- Zn17ZrLa (R3m, #160): DFT (r2SCAN) average volume per atom 15.5 A^3/atom
- orthorhombic Ni2La3O7 (Cmcm, #63): DFT (r2SCAN) average volume per atom 12.6 A^3/atom; vs measured: volume 12.56 Å³/atom (diffraction)
- MnCa2S3 (P-3m1, #164): MACE-MPA-0 (machine-learned potential) (remark: not the ground state) average volume per atom 21.4 A^3/atom
- Ga2Mo4Ti (R-3m, #166): DFT (r2SCAN) average volume per atom 16.8 A^3/atom
- PtV2Ge (P4/mmm, #123): DFT (r2SCAN) average volume per atom 14.3 A^3/atom
- W13V3 (Amm2, #38): DFT (r2SCAN) average volume per atom 15.4 A^3/atom
- beta-MnS (F-43m): DFT (PBEsol) average volume per atom 19.2 A^3/atom; vs measured: volume 21.95 Å³/atom (diffraction)
- BTaO4 (F-43m): MS0 average volume per atom 18.2 A^3/atom; vs measured: BTaO4 (I41/amd): volume 8.82 Å³/atom (diffraction)